Simulation summary

| Formula | Symmetry | System | Functional | Remark | Result | experiment |
|---|---|---|---|---|---|---|
| Ba3In2O6 | I4/mmm, #139 | - | r2SCAN | - | volume per atom 17.4 Å^3/atom | volume = 17.33 Å³/atom (diffraction) |
| Hf5Ti2B2 | P21/m | - | r2SCAN | - | E_f -0.36 eV atom⁻¹ | - |
| Sr4Pd3Ag | Pmm2, #25 | - | r2SCAN | - | absorption cross section per unit volume of a small sphere in water from 400 to 700 nm 27 μm²/μm³; absorption cross section per unit volume of a small sphere in water from 700 to 1350 nm 7.9 μm²/μm³ | - |
| AsTeCl | P63mc, #186 | - | r²SCAN+rVV10 | - | volume per atom 27.0 Å^3/atom | - |
| K2Tl2CdCl6 | C2/m, #12 | - | r²SCAN+rVV10 | - | computed smallest same-k valence-to-conduction gap with SOC 3.81 eV | - |
| TlCr2V3S8 | Cm, #8 | - | r2SCAN | - | stiffness coefficient c44 40.2 GPa; stiffness coefficient c55 34.5 GPa; stiffness coefficient c66 41.1 GPa; stiffness coefficient c15 4.2 GPa; stiffness coefficient c25 7.7 GPa; stiffness coefficient c35 15.0 GPa | - |
| Ti5CN4 | Immm, #71 | - | r2SCAN | - | imaginary part of the interband dielectric function at 0.5 eV 33; imaginary part of the interband dielectric function at 0.75 eV 13; imaginary part of the interband dielectric function at 1 eV 6.9; imaginary part of the interband dielectric function at 1.25 eV 3.8; imaginary part of the interband dielectric function at 1.5 eV 2.5; imaginary part of the interband dielectric function at 2 eV 2.3 | - |
| Cs3Cd2F7 | I4/mmm, #139 | - | r2SCAN | - | avg. Bader charge (Cs) 0.91 e; avg. Bader charge (Cd) 1.48 e; avg. Bader charge (F) -0.81 e | - |
| Rb4CeTb3S8 | R-3m, #166 | - | r²SCAN+rVV10 shifted to the HSE06 gap | - | long-wavelength index of refraction 2.00; optical permittivity ε_opt 4.01; real refractive index (589 nm) 2.05; long-wavelength Δn 0.076; birefringence at 589 nm 0.088; Abbe number (νd) 26 | - |
| Rb2SmErS4 | P2/m, #10 | - | r²SCAN+rVV10 | 4f levels left out | computed band gap Eg 2.56 eV | - |
| MgAgAu4Zn2 | R-3m, #166 | - | r2SCAN | - | free-carrier plasma frequency 7.89 eV; vF,rms 12.2 ×10⁵ m/s; interconnect figure of merit ρλ 10.1 ×10⁻¹⁶ Ω m²; smallest intraband plasma frequency 6.94 eV; largest principal plasma frequency 8.33 eV; product of resistivity and electron mean free path along the most favourable axis 9.33 ×10⁻¹⁶ Ω m² | - |
| tetragonal SrHfO3 | I4/mcm | (110) surface, ending in Sr2O2 over O, from the bulk band edges | HSE06 | - | surface electron affinity (EA) -0.43 eV | - |
| Fe3Al2Si | P-3m1, #164 | - | r2SCAN | - | imaginary part of the interband dielectric function at 3 eV 11; imaginary part of the interband dielectric function at 5 eV 6.3 | - |
| Mn5Co6Sb | Immm, #71 | - | r2SCAN | - | d ln M/d ln V 0.23; bulk modulus B 195 GPa | - |
| Ba5O4 | I4/m, #87 | (100) surface plane | r2SCAN | - | work function φ 2.28 eV | - |
| AlSb(111)B (F-43m) with a NdGa2(0001) (P6/mmm) overlayer, fit 3 | - | - | r²SCAN+rVV10 | this method failed a lab check: work of separation | work of separation 2.33 J/m^2 | - |